When a film of orthorhombic Au2O3(010) on cubic GaP(110) is calculated with r2SCAN+rVV10 with HSE06 band edges, the valence offset (film less substrate) is -1.26 eV and the conduction offset (film less substrate) is -0.973 eV.
When a (114) slab of Eu2VO4 [I4/mmm] is calculated with r²SCAN, the work function is 2.78 eV.
When NaCoVSe3 [P2_1/m] is calculated with r2SCAN + SOC, the orbital moments (spins along b, Co) is 0.081 μB and the orbital moments (spins along b, V) is -0.022 μB.
When FeRhSbO6 [P-31c] is calculated with r2SCAN+U, the states at the Fermi level per eV per atom of its element (Fe 3d) is 0.037, the states at the Fermi level per eV per atom of its element (Rh 4d) is 1.08, the states at the Fermi level per eV per atom of its element (Sb 5s) is 0.012, the states at the Fermi level per eV per atom of its element (Sb 5p) is 0.014 and the states at the Fermi level per eV per atom of its element (O 2p) is 0.17.
When a (100)-oriented slab of NbW8 (approx. thickness 10 Å, Ta instead of the outermost W) is calculated with HSE, the calculated band gap is 0.00 eV.
We ran r²SCAN on IrSi on a Si(100) substrate, with Cl segregated at the interface and found that its interface energy is 1.15 J/m².
When Bi2MnPdO6 [R3] is calculated with r2SCAN+U, the net moment is 0.00 μB/atom.
When YPtZnGe2 [I-4m2] is calculated with r²SCAN, the interband ε2 (3 eV) is 15 and the interband ε2 (5 eV) is 8.6.
We ran r2SCAN+rVV10 shifted to the HSE06 gap on KTl2UCl8 [P2/m] and found that its refractive index at long wavelengths is 1.91, its electronic permittivity is 3.66, its refractive index at 589 nm is 2.09, its birefringence at long wavelengths is 0.123, its birefringence at 589 nm is 0.429 and its onset of direct absorption at 1 per μm is 1.97 eV.
We ran r²SCAN on a (001) slab of Ca2PdCu [P2_1/m] (top layer Ca, then Pd) and found that its work function is 2.46 eV.
When NpOBr4 [I4/m] is calculated with r2SCAN+rVV10, the net moment is 0.00 μB/atom.
When a pair made of an oxygen-site vacancy and fluorine at the oxygen position in wurtzite beryllia [P6_3mc] is calculated with HSE (remark: F_O–v_O(-2) has rearranged away from the named sites), the net spin moment (charge -2) is 1 μB.
When C16H17IN2O3 [P-1] is calculated with r2SCAN+rVV10, the mean electron mass is 5.40 m_e.
We ran r²SCAN on Y2Ni2Pd [Immm] and found that its bulk modulus is 104 GPa.
We ran r2SCAN+U+rVV10 on cobalt(II) tetrachloroaluminate [C2/c] and found that its mean Bader charge (Co) is 1.28 e, its mean Bader charge (Al) is 2.46 e and its mean Bader charge (Cl) is -0.77 e.
When KBr (Fm-3m) is measured, the band gap is 7.4 eV. When KBr [Pm-3m] is calculated with HSE, the calculated band gap is 5.32 eV.
When Rb3ScTh2Te6 [C2/m] is calculated with r2SCAN+rVV10, the mean Bader basin volume (Rb) is 29.3 Å³, the mean Bader basin volume (Sc) is 13.0 Å³, the mean Bader basin volume (Th) is 25.3 Å³ and the mean Bader basin volume (Te) is 47.7 Å³.
When CoBrF [Pmn2_1] is calculated with HSE, the calculated least direct gap is 3.36 eV.
When FeIn2TeSe3 [P1] is calculated with r2SCAN+rVV10, the largest spin moment within a sphere is 3.32 μB.
When chlorine at the oxygen position in C6H12O2 [P-1] (2i site at (0.37, 0.2, 0.49), in equilibrium with the host's decomposition products) is calculated with r2SCAN+rVV10 with HSE06 band edges, the formation energy with Fermi level at valence band top (charge 0) is 2.23 eV and the formation energy with Fermi level at valence band top (charge -1) is 7.69 eV.
We ran r²SCAN on LaAg2PuO2Se2 [P4mm] and found that its energy of formation is -2.08 eV/atom.
We ran r²SCAN on Ca3Ir2O9 [R-3c] and found that its density is 6.45 g/cm³, its energy above competing phases is 150 meV/atom and its cohesive energy is 5.04 eV/atom.
We ran r²SCAN on SrNb3S6 [P63/mcm] and found that its unscreened plasma energy of free electrons is 2.00 eV, its least unscreened plasma energy over polarisations is 0.64 eV, its lowest plasmon is 0.76 eV, its width of clear window above plasmon is 1.13 eV, its sunlight absorbed by an opaque piece is 71 % and its daylight through a 10 nm film is 46 %.
When C4H14Cl4CuN2 [P2_1/c] is calculated with r2SCAN+rVV10, the net moment is 0.04 μB/atom.
We ran r²SCAN on Pt2RhIn [P4/mmm] and found that its states at Fermi level with spin-orbit coupling is 0.85 per eV per atom.
We ran r²SCAN on Ca3RhCu3 [C2/m] and found that its electrons per atom (filled shells, Rh 4d) is 8.9, its band centre from the Fermi level (filled shells, Rh 4d) is -1.85 eV, its electrons per atom (filled shells, Cu 3d) is 9.8 and its band centre from the Fermi level (filled shells, Cu 3d) is -2.93 eV.
We ran r2SCAN+rVV10 on C14H19NO [Pc] and found that its elastic constant (C11) is 15.8 GPa, its elastic constant (C12) is 9.7 GPa, its elastic constant (C13) is 10.1 GPa, its elastic constant (C22) is 16.1 GPa, its elastic constant (C23) is 13.5 GPa and its elastic constant (C33) is 21.0 GPa.
We ran r2SCAN+rVV10 on CaAgCl4 [I4_1md] and found that its mean electron mass is 5.30 m_e.
We ran r²SCAN on Zr3RhO [Cmcm] and found that its width of hyperbolic range is 0.00 eV and its mean interband ε2 from 800 to 2500 nm is 36.
We ran r2SCAN+D3(BJ)-ATM on BeAg2GeS4 [I-4] and found that its mean electron mass is 0.24 m_e.
When a-C79H21 (at.%, 2.171 g/cm3) is calculated with r2SCAN+rVV10 (remark: a learned potential made the glass), the harmonic heat capacity (500 K) is 1.42 J/(g K) and the harmonic heat capacity (600 K) is 1.63 J/(g K).
When Cd5OSe4 [I-4m2] is calculated with MACE-MPA-0 (machine-learned potential), the volume is 26.8 Å³/atom.